## amorphous La0.32Zr0.29Mg0.21Hf0.18O1.63
r2SCAN+rVV10 results
remark: a learned potential made the glass
electronic dielectric constant: 4.18
static relative permittivity: 21.8

## Sr4Zn4Sn19 (space group I-43m)
r²SCAN results
V/N: 30.5 A^3/atom

## zirconium trisulfide (space group Cmcm), substitutional Cl impurity at the S site, crystallographic site 4c, frac. coords. [0, 0.72, 0.25]
HSE results
E(+/0) - E_VBM: 1.69 eV
E_CBM - E(+/0): 0.13 eV
E(0/-) - E_VBM: 1.82 eV
E_CBM - E(0/-): 0.00 eV

## RbNi2GaO6 (space group C2/m)
r2SCAN+U results
theoretical minimum vertical gap between the valence and conduction bands: 1.91 eV

## amorphous Si84P9B7 oxide
r²SCAN results
remark: a learned potential made the glass
static relative permittivity: 3.86

## Hf4Ir7Ga6 (space group Im-3m)
r²SCAN results
Ga 4p PDOS per atom integrated over occupied states: 2.4
normalized first moment of the occupied Ga 4p projected density of states about E_F: -3.53 eV

## Sc5MgAl3 (space group P63/mcm)
r²SCAN results
mean atoms-in-molecules (AIM) charge on Sc: 1.24 e
mean atoms-in-molecules (AIM) charge on Al: -2.45 e

## YPd2ZnGa2 (space group P-3m1)
r²SCAN results
small-sphere absorption in water over the 400–700 nm range: 28 μm²/μm³
small-sphere absorption in water over the 700–1350 nm range: 4.9 μm²/μm³

## Al(NO3)3·6H2O (space group C2/c)
r²SCAN results
E_g (r2SCAN, no SOC): 4.19 eV

## stannite-type Cu2FeGeSe4
Boltzmann equation in the hybrid HSE06 results
relative coherence contribution to the lattice thermal conductivity at 300 K (BTE, HSE06): 2.12 %
mean frequency-normalised phonon linewidth at 300 K from HSE06 Boltzmann transport: 2.20 %

## ScHf2ZrP4 (space group P2/m)
r²SCAN results
electric field gradient V_zz at Sc: -0.23 ×10²¹ V/m²
Sc-site field-gradient asymmetry parameter: 0.36
magnitude of the Sc quadrupole coupling constant: 1.23 MHz
highest ν_NQR(Sc): 0.259 MHz
electric field gradient V_zz at Zr: -0.91 ×10²¹ V/m²
Zr-site field-gradient asymmetry parameter: 0.80

## CuHgF5 (space group P-1), neutral F vacancy (next to 2 Cu), 28-atom cell
HISS results
theoretical energy separation between the highest filled and lowest empty states: 1.442 eV
M_tot per cell: 1 μ_B
maximum spin magnetic moment on a single atom: 1.335 μ_B

## FeIr7 (space group Fm-3m)
SevenNet-0 (machine-learned potential) results
remark: not the ground state
longitudinal wave velocity of the polycrystalline aggregate: 4.766 km s⁻¹
v_t (polycrystal): 1.976 km s⁻¹
elastic-constant Debye temperature T_D: 274.5 K

## WZ indium(III) phosphide, interstitial P
r2SCAN+rVV10 with HSE06 band edges results
remark: further charges may be stable
zero-phonon transition energy for electron capture by the q = +1 defect: 0.81 eV
E_rel (e⁻ capture at q = +1): 1.17 eV
mean phonon energy of the q → q − 1 electron-capture transition with q = +1: 9 meV
lower bound on the Huang–Rhys factor S for electron capture in charge state +1: 125.9
classical barrier for electron capture by multiphonon emission at a center of charge +1: 0.03 eV

## sapphire (aluminium oxide), pair made of a substitutional N impurity at the O site and a substitutional Hf impurity at the Al site
r²SCAN results
E(2+/+) - E_VBM: 0.10 eV
E(+/0) - E_VBM: 1.41 eV
E(0/-) - E_VBM: 6.72 eV
E(-/2-) - E_VBM: 7.02 eV

## CaZn3O4 (space group Pm-3m)
AM05 results
formation enthalpy: -1.75 eV atom⁻¹

## Lu3BC3 (space group Cmcm)
r²SCAN results
highest phonon energy ħω_max: 180 meV

## SrGa2(P2O7)2 (space group P-1), (112) surface, ending in half a plane of O over O
r²SCAN results
E − E_VBM of occupied surface states: 0.23 eV
depth of empty surface states below the conduction band minimum: 0.64 eV
isotropic surface stress f (tensile positive): 2.3 N/m

## Cu2.667Ag0.333AsS4 (space group Pmn2_1), disordered solid solution
HSE results
theoretical band-gap bowing: 0.62 eV

## marcasite iron ditelluride
r2SCAN shifted to the HSE06 gap results
theoretical onset–gap separation (E_onset − E_gap): 0.65 eV
optical absorption edge at 10 μm⁻¹ (direct transitions only): 1.82 eV
direct-transition absorption coefficient α(589 nm): 25 per μm
ideal solar conversion efficiency of a 0.5 micron thick PV cell without phonon-assisted absorption: 17.5 %

## Sr2TiPd3Sb4 (space group P-4m2)
r²SCAN results
remark: metallic, and in good metals electrons carry most of the heat
K/G: 2.94
longitudinal sound velocity v_L: 4.02 km s⁻¹
transverse elastic wave velocity v_t: 1.94 km s⁻¹
Debye velocity: 2.18 km s⁻¹
T_D: 226 K
theoretical minimum κ_L: 0.53 W/(m K)

## PbFe4As10O22 (space group P-1), +1% equibiaxial strain in (001)
r2SCAN+rVV10 results
remark: not the ground state
lattice parameter a: 9.901 Å
lattice constant b: 10.45 Å
unit-cell parameter c: 11.80 Å
density: 4.639 g cm⁻³
⟨d_NN⟩: 1.819 Å
shortest Pb nearest-neighbour distance: 2.514 Å
lab value: PbFe4As10O22 (P-1): a = 10.41, b = 11.95, c = 9.86 Å (X-ray diffraction, on the paper's own axes); unstrained PbFe4As10O22 (ludlockite, P-1): density 4.4 g/cm³ (measured specific gravity)

## RbVF4 (space group Cmmm)
r2SCAN+U results
mean atoms-in-molecules (AIM) charge on Rb: 0.93 e
mean atoms-in-molecules (AIM) charge on V: 2.14 e
mean atoms-in-molecules (AIM) charge on F: -0.77 e

## Ni7Be4Zn2Si (space group P4/mmm)
r²SCAN results
formation enthalpy: -0.41 eV atom⁻¹